Calculated properties

crystal, space group, theory, result, observed
BeLi2TeBr2, R3m, DFT-HSE06, theoretical minimum direct band gap 4.02 eV, -
LuHfSbO6, P312, DFT-HSE06, theoretical minimum direct band gap 5.11 eV; ρ_calc 8.17 g/cc, -
wurtzite CuI, P63mc, DFT-HSE06, theoretical minimum direct band gap 2.75 eV, CuI (F-43m): band gap = 2.95 eV
CdKBS3, P1, DFT-r2SCAN, theoretical minimum direct band gap 2.65 eV, -